Benchmark for α-Li2IrO3 (C2/m)

Band gap
- measured: 0.34 eV (optical conductivity onset)
- calculated, r2SCAN0: 2.74 eV
- calculated, HSE06: 1.51 eV
- calculated, RPBE: 0.24 eV
- calculated, optB86b-vdW: 0.00 eV
- calculated, r2SCAN+rVV10: 0.47 eV
- calculated, revPBE: 0.24 eV
- calculated, r2SCAN: 0.46 eV
- calculated, OFR2: 0.29 eV
- calculated, PBE: 0.25 eV
- calculated, revPBE+D3: 0.00 eV
- calculated, HSE06+D3: 1.23 eV
- calculated, PBE0: 2.34 eV
- calculated, LDA: 0.00 eV
- calculated, PBEsol: 0.00 eV

Bulk modulus
- measured: 106 GPa (single crystal, synchrotron single-crystal XRD to 3.8 GPa)
- calculated, PBE: 119 GPa
- calculated, r2SCAN0: 112 GPa
- calculated, r2SCAN: 134 GPa
- calculated, PBE0: 101 GPa
- calculated, B3LYP: 125 GPa
- calculated, HSE06: 100 GPa
- calculated, HSEsol: 110 GPa
- calculated, BLYP, Reuss's bound, as under hydrostatic pressure: 102 GPa
- calculated, RPBE: 110 GPa
- calculated, PBE, Reuss's bound, as under hydrostatic pressure: 114 GPa
- calculated, PBEsol: 128.1 GPa
- calculated, revPBE, Reuss's bound, as under hydrostatic pressure: 107 GPa
- calculated, vdW-DF2, Reuss's bound, as under hydrostatic pressure: 103 GPa
- calculated, r2SCANh, Reuss's bound, as under hydrostatic pressure: 134 GPa

Highest zone-center phonon (calculated without LO-TO splitting)
- measured: 640 cm⁻¹ (powder, micro-Raman)
- calculated, B3LYP: 688 cm⁻¹
- calculated, r2SCANh: 707 cm⁻¹
- calculated, HSE06: 626 cm⁻¹
- calculated, LDA: 636 cm⁻¹
- calculated, PBE: 651 cm⁻¹
- calculated, revPBE+D3: 627 cm⁻¹
- calculated, r2SCAN: 625 cm⁻¹
- calculated, revPBE: 637 cm⁻¹
- calculated, SevenNet-l3i5 (machine-learned potential): 638 cm⁻¹
- calculated, r2SCAN+D3: 635 cm⁻¹
- calculated, vdW-DF-cx: 599 cm⁻¹
- calculated, BLYP: 629 cm⁻¹
- calculated, r2SCAN+D4: 631 cm⁻¹
- calculated, PBEsol: 617 cm⁻¹